Calculated properties

forsterite (Mg2SiO4) | vdW-DF3-opt2 | isotropic shear modulus 79.0 GPa | isotropic Young's modulus 195 GPa | isotropic Poisson's ratio 0.237 | elastic constant C11 193 GPa | elastic constant C12 68.6 GPa | elastic constant C13 64.3 GPa; vs experimental value: shear modulus 81.1 GPa (α, olivine, ultrasonic), Young's modulus 198 GPa (296 K, from the bulk modulus and Poisson's ratio measured by Chung), Poisson's ratio 0.24 (forsterite)
cubic perovskite BaSnO3 | optB86b-vdW | isotropic shear modulus 96.0 GPa | isotropic Young's modulus 236 GPa | isotropic Poisson's ratio 0.230 | elastic constant C11 275 GPa | elastic constant C12 81.3 GPa | elastic constant C13 81.3 GPa; vs experimental value: shear modulus 99.9 GPa (cubic, ceramic, 298 K, about 95% dense), Young's modulus 244 GPa (ceramic, 298 K, 95% dense), Poisson's ratio 0.22 (cubic, ceramic)
α-Mn2SiO4 | rev-vdW-DF2 | isotropic shear modulus 43.2 GPa | isotropic Young's modulus 116 GPa | isotropic Poisson's ratio 0.340 | elastic constant C11 149 GPa | elastic constant C12 87.7 GPa | elastic constant C13 81.4 GPa; vs experimental value: shear modulus 54.6 GPa (olivine, single crystal, 298 K, Hill average of single-crystal constants, resonance), Poisson's ratio 0.32 (single crystal, 295 K, Brillouin spectroscopy)
cubic perovskite SrGeO3 | rVV10 | isotropic shear modulus 113 GPa | isotropic Young's modulus 273 GPa | isotropic Poisson's ratio 0.204 | elastic constant C11 270 GPa | elastic constant C12 94.8 GPa | elastic constant C13 94.8 GPa